Laboratory data

| compound | volume of the conventional unit cell, lab-measured |
|---|---|
| C (Fd-3m, 8 atoms per cell, 303 K, diffraction) | 45.38 Å³, or 5.67 Å³ per atom |
| Ba2ZnO2Cl2 (I4/mmm, Z = 2, 295 K, powder X-ray diffraction) | 289.4 Å³, or 20.67 Å³ per atom |
| TiB2 (hexagonal, P6/mmm, 3 atoms per cell) | 25.6 Å³, or 8.53 Å³ per atom |
| CeAuIn (P-62m, 9 atoms per cell) | 218.2 Å³, or 24.24 Å³ per atom |